Calculated properties

When cubic BaSi2 is calculated with PBEsol (remark: without LO-TO splitting), the highest phonon wavenumber at q = 0 (without LO–TO splitting) is 369 1/cm. When BaSi2 (orthorhombic, Pnma) is measured, the highest zone-centre phonon is 486 cm⁻¹ (film, Raman microscopy).
When the O vacancy (Vac_O) in Ca2VO4Cl [No. 57] (reduced coordinates (0.46, 0.23, 0.62), position 8e) is calculated with r2SCAN with HSE06 band edges (remark: further charges may be stable), the no. of unpaired electrons for defect charge +2 is 0.00, the no. of unpaired electrons for defect charge +1 is 1 and the no. of unpaired electrons for defect charge 0 is 0.00.
We ran r2SCAN on V4CrGa4 [No. 139] and found that its plasma frequency is 2.01 eV, its √⟨v_F²⟩ is 1.97 ×10⁵ m/s, its ρ_0λ product is 26.6 ×10⁻¹⁶ Ω m², its lowest free-carrier plasma energy is 1.67 eV, its maximum Drude plasma frequency is 2.55 eV and its best-axis ρλ is 18.7 ×10⁻¹⁶ Ω m².
When β-Li3PO4 (temp. 600 K) is calculated with r2SCAN, the cutoff frequency for 50% of the phonon heat transport in 100 nm grains is 110 1/cm and the cutoff frequency for 90% of the phonon heat transport in 100 nm grains is 228 1/cm.
When the (11-20) surface of Ti3MoC4 [R-3m] (7.6 Å film) is calculated with rev-vdW-DF2 (remark: doubtful: it includes the strain energy of another functional's geometry), the γ_surf is 3.7 J m⁻².
We ran r2SCAN on EuCuTeO6 [P-31c] (at 600 K) and found that its phonon frequency below which 50% of the heat is carried is 68 1/cm and its phonon frequency below which 90% of the heat is carried is 215 1/cm.
We ran r2SCAN on Rb2Mg(CO3)2 [No. 166] and found that its electron effective mass for density of states calculations is 1.5 m_e, its CB effective density of states at room temperature is 4.4e+19 cm⁻³, its ΔE to next CB is 0.27 eV, its effective hole mass is 2.2 m_e, its density of states effective mass of holes is 3.7 m_e and its VB effective density of states at room temperature is 1.7e+20 cm⁻³.
When BaPtGe [No. 198] is calculated with r2SCAN, the modulus of elasticity in shear is 24.8 GPa, the Young's modulus of elasticity is 66.8 GPa, the transverse contraction ratio is 0.35, the mass density is 8.59 g/cm³, the K is 73.1 GPa and the universal anisotropy factor A_U is 0.20.
We ran r2SCAN+U shifted to the HSE06 gap on Rb2LiCrO4 [Fddd] and found that its calculated onset energy in excess of the band gap E_g is 0.03 eV, its photon energy at which the direct absorption coefficient reaches 10 μm⁻¹ is 4.42 eV, its direct contribution to the absorption coefficient at 589 nm is 0.00 per μm and its ideal solar conversion efficiency of a 0.5 micron thick PV cell without phonon-assisted absorption is 3.5 %.
We ran r2SCAN on SrIr2Al9 [No. 191] and found that its bulk modulus is 94 GPa.
When interstitial Ag (Ag_i) in AgSbF6 [No. 206] (in the growth regime where the defect forms most readily) is calculated with r2SCAN with HSE06 band edges, the formation energy in the +1 charge state with the Fermi level at the valence band maximum is -1.54 eV and the formation energy in the -1 charge state with the Fermi level at the valence band maximum is 5.01 eV.
We ran r2SCAN on Ni8Bi8SI [No. 75] and found that its worst-axis resistivity scaling figure of merit ρ_0 × λ is 71.7 ×10⁻¹⁶ Ω m².
When C4H16B2N2 [P-1] is calculated with r2SCAN+rVV10, the number of electrons in occupied 2p states per N atom is 3.5 and the occupied N 2p band center relative to the valence band maximum is -4.65 eV.
We ran r2SCAN+rVV10 on SiNH [No. 160] and found that its sliding barrier ΔE_slide is 0.83 meV Å⁻².
We ran r2SCAN on PrRe4Si2 [No. 65] (remark: metallic, and in good metals electrons carry most of the heat) and found that its bulk modulus divided by modulus of rigidity is 1.50, its compressional wave velocity is 5.08 km s⁻¹, its v_t is 3.02 km s⁻¹, its v_m is 3.34 km s⁻¹, its Debye temp. is 385 K and its lower limit of lattice thermal conductivity is 0.93 W m⁻¹ K⁻¹.
When CuAl7 [Pmmm] is calculated with HSE12s, the cell volume per atom is 16 Å³/atom.